First-principles data

Na2AsPS4 [P1] was studied in LDA, where its formation energy per atom equals -0.7 eV per atom.

TaV$_2$ [Cmmm] was studied in r²SCAN, where its formation energy per atom equals 0.0 eV per atom.

Na$_3$La$_2$HoSe$_6$ [C2/m] was studied in r²SCAN+rVV10, where its formation energy per atom equals -2.0 eV per atom.

Within r²SCAN, NaAgPbSe2 [P2/c] is found to have a formation energy per atom of -0.6 eV per atom.

Fe$_5$Co$_6$Ge [Immm] was studied in r²SCAN, where its formation energy per atom equals -0.2 eV per atom.

Zn$_3$Ga [R$\bar{3}$m] was studied in HSE06 (remark: doubtful: it includes the strain energy of another functional's geometry), where its formation energy per atom equals 0.0 eV per atom.

NdPS [Pnma] was studied in r²SCAN, where its formation energy per atom equals -1.8 eV per atom.

Sc2CoNiAl4 [Amm2] was studied in r²SCAN, where its formation energy per atom equals -0.6 eV per atom.

AcBrClF [R3m] was studied in r²SCAN+rVV10, where its formation energy per atom equals -3.3 eV per atom.

Within HSE06, MgHgO2 [R-3m] is found to have a formation energy per atom of -1.5 eV per atom.

Sr$_7$Sc$_{16}$CrSe$_{32}$ [P$\bar{1}$] was studied in HSEsol, where its formation energy per atom equals -2.0 eV per atom.

Al$_{15}$BiSb$_8$As$_8$ [C2] was studied in HSEsol, where its formation energy per atom equals -0.4 eV per atom.

Within r²SCAN, Mg$_3$Cu$_2$ [P$\bar{3}$m1] is found to have a formation energy per atom of 0.0 eV per atom.

alpha-CdSO4 [Pmn21] was studied in vdW-DF-cx, where its formation energy per atom equals -1.4 eV per atom. In experiments on it, the formation enthalpy is -925.9 kJ/mol (298 K).

Within r²SCAN, NaAcOCl$_2$ [P4/nmm] is found to have a formation energy per atom of -2.9 eV per atom.

Within GGA-PBEsol, L10 PtFe [P4/mmm] (remark: not the ground state) is found to have a formation energy per atom of -0.2 eV per atom. As measured, it has a formation enthalpy of -45.9 kJ/mol, or -0.238 eV per atom.